1. YCrSi (P4/nmm, tetragonal): DFT-r2SCAN (remark: not the ground state; doubtful) atomic volume 18 Å3/atom
2. Pd5Al3 (Pbam, orthorhombic): DFT-r2SCAN atomic volume 14 Å3/atom
3. RbAgBr3 (I4/m, tetragonal), +2% uniaxial strain along [100]: DFT-PBEsol atomic volume 30 Å3/atom
4. Lu2AsTe (P6_3/mmc, hexagonal): DFT-PBEsol atomic volume 24 Å3/atom
5. MgIn2Te4 (P-42m, tetragonal): BLYP atomic volume 40 Å3/atom
6. Rb4Re2O9 (C2/c, monoclinic): r²SCAN0 atomic volume 19 Å3/atom
7. CrNiP (Pnma, orthorhombic): DFT-r2SCAN atomic volume 12 Å3/atom
8. AlB2PAs2 (Imm2, orthorhombic), +1% uniaxial strain along [010]: PET-OMat-S (machine-learned potential) atomic volume 16 Å3/atom
9. Ho3Ni2Sn3 (Cmcm, orthorhombic): DFT-r2SCAN atomic volume 22 Å3/atom
10. C10H8Br2Fe (P2_1, monoclinic): r²SCAN+rVV10 atomic volume 11 Å3/atom; vs measured: volume = 11.53 Å³/atom (100 K, diffraction)
11. NaGe3O (R-3m, rhombohedral): r²SCAN+rVV10 atomic volume 19 Å3/atom
12. Pt3Bi5Te (P2/m, monoclinic): r²SCAN+rVV10 atomic volume 26 Å3/atom